Computed values

r²SCAN run on Mg₄Rh₃Sb (space group Im3̄m) finished: volume = 16 Å³/atom
PET-OMat-S (machine-learned potential) run on Zn₃CdS₂Se₂ (space group Fmm2) finished: volume = 23 Å³/atom
r²SCAN run on SmMn₃Sb₃ (space group Cmcm) finished: electron effective mass = 0.64 m_e
PBEsol run on vacancy-ordered double perovskite Rb₂PtCl₆, on the lattice of Cs2PtCl6 finished: shear modulus (Hill average) = 5.06 GPa, Young's modulus (Hill average) = 12.21 GPa, elastic constant C11 = 13.34 GPa, elastic constant C12 = 3.71 GPa, elastic constant C44 = 5.23 GPa
HSE with 33% exact exchange run on CuGaSe2, doped with 10^19.4 cm⁻³ Zn, grown at 375 °C with anion share 1 and copper share 1 (remark: in holes, at the solubility limit) finished: log10 of the doping limit per cm³ = 19.12
VASP (PBEsol with hybrid band edges) run on Si:B ([B] = 10^18 cm⁻³) grown at 1200 °C finished: log10 of the holes per cm³ = 17.95, acceptor level = 0.0274 eV, supersaturation = -0.766 eV
PBEsol run on GeSiO4 (space group C2221), -0.5% biaxial strain in the (010) plane finished: volume = 14 Å³/atom
PET-OMAD-S+D3(BJ) (machine-learned potential) run on GaAlSb₂ (space group P4̄m2), at 6 GPa finished: lowest optical phonon at the zone centre (negative if imaginary) = 28.55 cm⁻¹, mean lattice thermal conductivity at 300 K = 12.48 W/(m K), lattice thermal conductivity across the c axis at 300 K = 12.47 W/(m K), lattice thermal conductivity along the c axis at 300 K = 12.51 W/(m K), mean lattice thermal conductivity at 300 K with a single isotope of each element = 12.62 W/(m K)
PBEsol run on RePt₆Cu₂ (space group P3̄m1) finished: formation energy = -0.1 eV/atom
r²SCAN run on BS₂ (space group P2₁/c) finished: volume = 22 Å³/atom
r²SCAN+rVV10 run on Pr2SiO4(CN2) (space group P-1) finished: lowest optical vibration = 59 cm⁻¹, highest vibration at Γ, with the longitudinal shift = 2133 cm⁻¹, total width of the hyperbolic ranges = 519 cm⁻¹, lowest polar vibration = 102 cm⁻¹
HSE06+D3 run on Li₃YI₆ (space group C2/m) finished: magnetic moment = 0.0 μB/atom
HSE06@PBE run on antifluorite K₂Se finished: theoretical smallest direct gap = 3.154 eV
PBEsol+DMFT at 600 K, paramagnetic run on hexagonal MnTe, double counting: following, kelvin: 600 finished: paramagnet's gap by DMFT = 1.4 eV, paramagnet's largest lasting local moment along one axis by DMFT = 4.7 μB, largest instantaneous local moment along one axis by DMFT = 4.76 μB [measured: MnTe (P63/mmc): band gap 1.27 eV]
optB86b-vdW run on NbWHSe4 (space group P-6m2) finished: volume = 19 Å³/atom
PBE+D3(BJ) run on ScSbSeTe2 (space group R3m), sheet, 1 layer finished: cleavage energy = 0.5 J/m2
r²SCAN run on Na₂SiO₃ (space group Cmc2₁) finished: volume = 13 Å³/atom [measured: volume 12.58 Å³/atom (diffraction)]
r²SCAN run on B1 YS finished: density of states within about 0.2 eV of the Fermi level = 0.445 states/eV per atom, mean Fermi velocity = 8.946 10⁵ m/s, Drude plasma energy (mean over directions) = 6.891 eV, resistivity times mean free path, ρλ (mean over directions) = 10.02 10⁻¹⁶ Ω m²
r²SCAN run on Na₂CdGeO₄ (space group Pmn2₁) finished: formation energy = -1.8 eV/atom
LDA run on α-GeS (remark: doubtful) finished: hole mass (harmonic mean over directions) = 0.494 m_e [measured: hole mass 2.44 m_e (orthorhombic layered, along c, 77 K, ARPES)]
PBEsol run on Si2As2O (space group Cmc21) finished: lowest optical phonon at the zone centre (negative if imaginary) = 68.56 cm⁻¹, mean electronic relative permittivity = 9.211, mean lattice thermal conductivity at 300 K = 12.50 W/(m K), mean lattice thermal conductivity at 300 K with a single isotope of each element = 12.55 W/(m K), long-wavelength refractive index (mean over directions) = 3.035
LDA run on TiMo₂Ga (space group Fm3̄m) finished: density = 8.79 g/cm³, states at Fermi level = 1.64 per eV per atom
r²SCAN run on Sn₂SbTe₂ (space group I4/mmm) finished: share of sunlight that a flat surface absorbs = 26 %, plasmonic quality −ε1/ε2 at 633 nm = 0.72, reflectance at 633 nm = 76 %, transmittance of daylight through a film 10 nm thick = 13 %, contrast of the reflectance between polarisations at 633 nm = 3 points, mean ε2 of the transitions between bands from 800 to 2500 nm = 84.6
r²SCAN run on LiSc2Ge2 (space group P4/mbm) finished: shear modulus = 55 GPa, Young's modulus = 134 GPa